Measured properties

## Sb2Te3 (R-3m, hexagonal axes, 15 atoms per cell, 300 K)
Experimental results
cell volume V: 482.6 Å³, or 32.17 Å³ per atom

## C10H17NO (P1, 29 atoms per cell, 298 K, diffraction)
Experimental results
cell volume V: 252.3 Å³, or 8.70 Å³ per atom

## ScTe (NiAs type, P63/mmc, Z = 2, 298 K)
Experimental results
cell volume V: 99.2 Å³, or 24.80 Å³ per atom

## Fe3P2O8 (P21/c, Z = 4, diffraction)
Experimental results
cell volume V: 601.7 Å³, or 11.57 Å³ per atom

## TbNi2Ge2 (CeAl2Ga2 type, I4/mmm, Z = 2)
Experimental results
cell volume V: 160 Å³, or 16.00 Å³ per atom

## Co2U (cF24, Fd-3m, 24 atoms per cell)
Experimental results
cell volume V: 343 Å³, or 14.29 Å³ per atom

## HC3SN (P-1, 24 atoms per cell, 296 K, diffraction)
Experimental results
cell volume V: 342.4 Å³, or 14.27 Å³ per atom

## Ba (bcc, Im-3m, 2 atoms per cell)
Experimental results
cell volume V: 128.8 Å³, or 64.39 Å³ per atom

## NH4H2PO4 (I (tetragonal), I-42d, Z = 4, 298 K)
Experimental results
cell volume V: 424.6 Å³, or 8.85 Å³ per atom

## Na5Lu(WO4)4 (I41/a, Z = 4, 300 K, powder XRD)
Experimental results
cell volume V: 1463 Å³, or 14.07 Å³ per atom

## TlHg3Sb2Br3 (Pbcm, Z = 4, diffraction)
Experimental results
cell volume V: 1133 Å³, or 31.47 Å³ per atom

## Ce3TaCl3O6 (P63/m, 26 atoms per cell, diffraction)
Experimental results
cell volume V: 402.6 Å³, or 15.49 Å³ per atom

## Cu3SbS4 (tetragonal famatinite, I-42m, 16 atoms per cell, ceramic, 300 K, powder XRD)
Experimental results
cell volume V: 312 Å³, or 19.50 Å³ per atom

## BP (zinc blende, F-43m, Z = 4)
Experimental results
cell volume V: 94.2 Å³, or 11.77 Å³ per atom

## BaBPO5 (P3121, 24 atoms per cell, diffraction)
Experimental results
cell volume V: 305.9 Å³, or 12.75 Å³ per atom

## Ni2P (hexagonal, P-62m, Z = 3)
Experimental results
cell volume V: 100.9 Å³, or 11.21 Å³ per atom

## K2Zn5As4 (Cmcm, Z = 4, 173 K, diffraction)
Experimental results
cell volume V: 949.2 Å³, or 21.57 Å³ per atom

## TmFe2B2 (ThCr2Si2 type, I4/mmm, Z = 2, 298 K)
Experimental results
cell volume V: 114.9 Å³, or 11.49 Å³ per atom

## Ba3LuRu2O9 (P63/mmc, 30 atoms per cell, powder, 1.5 K, neutron Rietveld)
Experimental results
cell volume V: 425.8 Å³, or 14.19 Å³ per atom

## Mn2CoIn (F-43m, Z = 4, polycrystal, powder XRD)
Experimental results
cell volume V: 231.7 Å³, or 14.48 Å³ per atom

## K2PtBr6 (K2PtCl6 type, cubic, Fm-3m, Z = 4, X-ray powder diffraction)
Experimental results
cell volume V: 1083 Å³, or 30.09 Å³ per atom

## H7C6ClO3 (P212121, 68 atoms per cell, 200 K, diffraction)
Experimental results
cell volume V: 665.3 Å³, or 9.78 Å³ per atom

## Ni2MnGa (cubic Heusler (L21), Fm-3m, 16 atoms per cell)
Experimental results
cell volume V: 196.1 Å³, or 12.26 Å³ per atom

## SiC (α, hexagonal, P63mc, 12 atoms per cell)
Experimental results
cell volume V: 123.3 Å³, or 10.28 Å³ per atom

## SeO2 (P42/mbc, Z = 8, diffraction)
Experimental results
cell volume V: 352.4 Å³, or 14.68 Å³ per atom

## LiTiO2 (Fd-3m, Z = 16)
Experimental results
cell volume V: 587.6 Å³, or 9.18 Å³ per atom

## Ca3Sc2Si3O12 (garnet, Ia-3d, Z = 8, single crystal, X-ray diffraction)
Experimental results
cell volume V: 1838 Å³, or 11.49 Å³ per atom

## BaRuO3 (Pm-3m, Z = 1, powder X-ray diffraction)
Experimental results
cell volume V: 64.28 Å³, or 12.86 Å³ per atom

## C8H7N3O3S (P-1, Z = 2, 295 K, diffraction)
Experimental results
cell volume V: 471.4 Å³, or 10.71 Å³ per atom

## Cs2V4Zn4O15 (C2/c, Z = 4, 273 K, diffraction)
Experimental results
cell volume V: 1719 Å³, or 17.19 Å³ per atom

## CsMnC3S3N3 (P21/c, 44 atoms per cell, 20 K, diffraction)
Experimental results
cell volume V: 949.7 Å³, or 21.58 Å³ per atom

## NdTe (NaCl type, Fm-3m, 8 atoms per cell)
Experimental results
cell volume V: 247.9 Å³, or 30.99 Å³ per atom